First-principles data

When Ca2Rh5InAs2 (P4/mbm) is calculated with r²SCAN, the energy above hull is 22 meV/atom, the cohesive energy is 4.66 eV/atom, the states at Fermi level is 0.29 per eV per atom, the unenhanced Sommerfeld coefficient is 6.9 mJ/(mol K²) and the density is 8.30 g/cm³.
When Ca2LaMg3 (P4/mmm) is calculated with r²SCAN, the energy above hull is 21 meV/atom, the cohesive energy is 2.30 eV/atom, the states at Fermi level is 0.82 per eV per atom, the unenhanced Sommerfeld coefficient is 11.58 mJ/(mol K²) and the density is 2.56 g/cm³.
We ran r²SCAN on AgBiOSe (P4/nmm) and found that its vibrational entropy (50 K) is 31.6 J/(mol K), its vibrational entropy (100 K) is 70.4 J/(mol K), its vibrational entropy (200 K) is 124.8 J/(mol K), its vibrational entropy (298 K) is 160.8 J/(mol K), its vibrational entropy (600 K) is 228.0 J/(mol K) and its vibrational entropy (1000 K) is 278.4 J/(mol K).
When Ag3SiSe4 (I-42m) is calculated with r2SCAN+rVV10, the energy above hull is 54 meV/atom, the cohesive energy is 3.37 eV/atom, the states at Fermi level is 0.96 per eV per atom, the unenhanced Sommerfeld coefficient is 18.08 mJ/(mol K²) and the density is 5.63 g/cm³.
We ran PBEsol+DMFT on Hf2NbVN4 (Cm) and found that its electronic heat capacity coefficient γ is 7.520 mJ/(mol K²).
Measurements on Zn2SiO4 (R-3) find a standard entropy of 131.4 J/(mol K) (298.15 K, evaluated compilation). We ran r²SCAN on Zn2SiO4-III (Pnma) and found that its vibrational entropy (50 K) is 9.1 J/(mol K), its vibrational entropy (100 K) is 33.6 J/(mol K), its vibrational entropy (200 K) is 84.7 J/(mol K), its vibrational entropy (298 K) is 128.1 J/(mol K), its vibrational entropy (600 K) is 226.8 J/(mol K) and its vibrational entropy (1000 K) is 310.1 J/(mol K).
When the (101) face of BaNiAuP (P4/nmm) (7.3 Å thick film) is calculated with PBEsol+DMFT, the electronic heat capacity coefficient γ is 5.848 mJ/(mol K²).
We ran r²SCAN on stannite Cu2HgSiTe4 (I-42m) and found that its lowest optical phonon at the zone centre (negative if imaginary) is 36.69 cm⁻¹, its mean linear thermal expansion coefficient at 300 K is 10.20 10⁻⁶/K, its mean Grüneisen parameter at 300 K is 1.150, its heat capacity at constant pressure at 300 K is 192.48 J/(mol K) and its entropy at 298.15 K is 335.52 J/(mol K).
When ScCu4In (F-43m) is calculated with r²SCAN, the isochoric heat capacity (50 K) is 42.0 J/(mol K), the isochoric heat capacity (100 K) is 97.8 J/(mol K), the isochoric heat capacity (200 K) is 132.6 J/(mol K), the isochoric heat capacity (298 K) is 141.6 J/(mol K), the isochoric heat capacity (600 K) is 147.6 J/(mol K) and the isochoric heat capacity (1000 K) is 148.8 J/(mol K).
When melt-quenched amorphous SnHfAlOx (Sn:Hf:Al = 56:23:21) is calculated with r2SCAN+rVV10 (remark: a learned potential made the glass), the vibrational entropy at 300 K is 2.25 k_B per atom and the zero-point energy is 72.7 meV/atom.
When BaMnSnF6 (P3) is calculated with r2SCAN+U, the isochoric heat capacity (50 K) is 59.4 J/(mol K), the isochoric heat capacity (100 K) is 125.1 J/(mol K), the isochoric heat capacity (200 K) is 184.5 J/(mol K), the isochoric heat capacity (298 K) is 204.3 J/(mol K), the isochoric heat capacity (600 K) is 218.7 J/(mol K) and the isochoric heat capacity (1000 K) is 222.3 J/(mol K).
When Ti2Co3Zn2 (R-3m) is calculated with r²SCAN, the energy above hull is 116 meV/atom, the cohesive energy is 3.96 eV/atom, the states at Fermi level is 0.56 per eV per atom, the unenhanced Sommerfeld coefficient is 9.24 mJ/(mol K²) and the density is 7.20 g/cm³.
As measured, FePt (P4/mmm) has a formation enthalpy of -45.9 kJ/mol. As measured, FePt (P4/mmm) has a density of 15.5 g/cm³ (equiatomic permanent-magnet alloy). When FePt (C2/m) is calculated with r²SCAN, the energy above hull is 63 meV/atom, the cohesive energy is 5.45 eV/atom, the states at Fermi level is 0.65 per eV per atom, the unenhanced Sommerfeld coefficient is 3.08 mJ/(mol K²), the density is 14.89 g/cm³ and the formation energy with spin-orbit coupling is -0.264 eV/atom.
When Ti2RhPtAl2 (P-6m2) is calculated with r²SCAN, the energy above hull is 48 meV/atom, the cohesive energy is 5.51 eV/atom, the states at Fermi level is 0.59 per eV per atom, the unenhanced Sommerfeld coefficient is 8.34 mJ/(mol K²), the density is 8.27 g/cm³ and the formation energy with spin-orbit coupling is -0.894 eV/atom.
When Na3LiP2O7 (C222_1) is calculated with r²SCAN, the vibrational entropy (50 K) is 20 J/(mol K), the vibrational entropy (100 K) is 69 J/(mol K), the vibrational entropy (200 K) is 168 J/(mol K), the vibrational entropy (298 K) is 248 J/(mol K), the vibrational entropy (600 K) is 429 J/(mol K) and the vibrational entropy (1000 K) is 581 J/(mol K).
When La3WO6Cl3 (P6_3/m) is calculated with r²SCAN, the vibrational entropy (50 K) is 26 J/(mol K), the vibrational entropy (100 K) is 95 J/(mol K), the vibrational entropy (200 K) is 224 J/(mol K), the vibrational entropy (298 K) is 322 J/(mol K), the vibrational entropy (600 K) is 526 J/(mol K) and the vibrational entropy (1000 K) is 686 J/(mol K).
We ran r2SCAN+rVV10 on K4ZnP2 (R-3m) and found that its isochoric heat capacity (50 K) is 77.0 J/(mol K), its isochoric heat capacity (100 K) is 129.5 J/(mol K), its isochoric heat capacity (200 K) is 158.2 J/(mol K), its isochoric heat capacity (298 K) is 166.6 J/(mol K), its isochoric heat capacity (600 K) is 172.2 J/(mol K) and its isochoric heat capacity (1000 K) is 173.6 J/(mol K).
We ran PBEsol+DMFT on V3W (P4/mmm) and found that its electronic heat capacity coefficient γ is 16.676 mJ/(mol K²).
When PrRuSi2 (P2_1/m) is calculated with r²SCAN, the energy above hull is 0.0 meV/atom, the states at Fermi level is 0.39 per eV per atom, the unenhanced Sommerfeld coefficient is 3.68 mJ/(mol K²) and the density is 6.61 g/cm³.
We ran r²SCAN on La8ZnIn2 (C2/m) and found that its energy above hull is 26 meV/atom, its cohesive energy is 3.75 eV/atom, its states at Fermi level is 0.97 per eV per atom, its unenhanced Sommerfeld coefficient is 25.3 mJ/(mol K²) and its density is 6.52 g/cm³.
When LaCuTe2 (P2/m) is calculated with r2SCAN+rVV10, the vibrational entropy (50 K) is 29.2 J/(mol K), the vibrational entropy (100 K) is 76.0 J/(mol K), the vibrational entropy (200 K) is 137.6 J/(mol K), the vibrational entropy (298 K) is 176.0 J/(mol K), the vibrational entropy (600 K) is 244.8 J/(mol K) and the vibrational entropy (1000 K) is 295.6 J/(mol K).
When a freestanding sheet of CoTeI (Pmmn) (3 monolayers) is calculated with PBEsol+DMFT, the electronic heat capacity coefficient γ is 3.534 mJ/(mol K²).
When Nb15Ru (Pm-3m) is calculated with r²SCAN, the energy above hull is 3 meV/atom, the cohesive energy is 6.49 eV/atom, the states at Fermi level is 1.18 per eV per atom, the unenhanced Sommerfeld coefficient is 44.6 mJ/(mol K²) and the density is 8.78 g/cm³.
We ran r2SCAN+rVV10 on Ba4SiAs4 (P-43n) and found that its vibrational entropy (50 K) is 63.9 J/(mol K), its vibrational entropy (100 K) is 162.0 J/(mol K), its vibrational entropy (200 K) is 294.3 J/(mol K), its vibrational entropy (298 K) is 378.0 J/(mol K), its vibrational entropy (600 K) is 531.9 J/(mol K) and its vibrational entropy (1000 K) is 645.3 J/(mol K).
When K2Mn3(HPO3)4 (R-3m) is calculated with r2SCAN+U, the vibrational entropy (50 K) is 32 J/(mol K), the vibrational entropy (100 K) is 127 J/(mol K), the vibrational entropy (200 K) is 312 J/(mol K), the vibrational entropy (298 K) is 455 J/(mol K), the vibrational entropy (600 K) is 772 J/(mol K) and the vibrational entropy (1000 K) is 1050 J/(mol K).
We ran r2SCAN+rVV10 on LiAgSn2Se4 (Fmm2) and found that its energy above hull is 72 meV/atom, its cohesive energy is 3.34 eV/atom, its states at Fermi level is 0.15 per eV per atom, its unenhanced Sommerfeld coefficient is 2.88 mJ/(mol K²), its density is 5.36 g/cm³ and its formation energy with spin-orbit coupling is -0.517 eV/atom.
We ran r2SCAN+rVV10 on Pd5TeSe12 (C2/m) and found that its energy above hull is 31 meV/atom, its cohesive energy is 3.42 eV/atom, its states at Fermi level is 0.16 per eV per atom, its unenhanced Sommerfeld coefficient is 6.7 mJ/(mol K²), its density is 6.84 g/cm³ and its formation energy with spin-orbit coupling is -0.238 eV/atom.
We ran r2SCAN+rVV10 on Rb2Mn3Se4 (Ibam) and found that its vibrational entropy (50 K) is 61.2 J/(mol K), its vibrational entropy (100 K) is 152.1 J/(mol K), its vibrational entropy (200 K) is 282.6 J/(mol K), its vibrational entropy (298 K) is 366.3 J/(mol K), its vibrational entropy (600 K) is 520.2 J/(mol K) and its vibrational entropy (1000 K) is 633.6 J/(mol K).
When Rb3Ni2Cl8 (C2) is calculated with r2SCAN+U+rVV10, the energy above hull is 130 meV/atom, the states at Fermi level is 0.27 per eV per atom, the unenhanced Sommerfeld coefficient is 8.3 mJ/(mol K²) and the density is 2.94 g/cm³.
We ran PBEsol+DMFT on L12 TiPd3 (Pm-3m) and found that its electronic heat capacity coefficient γ is 3.952 mJ/(mol K²).
When AuPS2 (Pm) is calculated with r2SCAN+rVV10, the isochoric heat capacity (50 K) is 28.4 J/(mol K), the isochoric heat capacity (100 K) is 50.0 J/(mol K), the isochoric heat capacity (200 K) is 75.2 J/(mol K), the isochoric heat capacity (298 K) is 86.4 J/(mol K), the isochoric heat capacity (600 K) is 96.0 J/(mol K) and the isochoric heat capacity (1000 K) is 98.4 J/(mol K).
When Sm(SO4)(OH) (P21/c) is calculated with r²SCAN, the vibrational entropy (50 K) is 10.4 J/(mol K), the vibrational entropy (100 K) is 36.8 J/(mol K), the vibrational entropy (200 K) is 89.6 J/(mol K), the vibrational entropy (298 K) is 134.4 J/(mol K), the vibrational entropy (600 K) is 236.0 J/(mol K) and the vibrational entropy (1000 K) is 324.8 J/(mol K).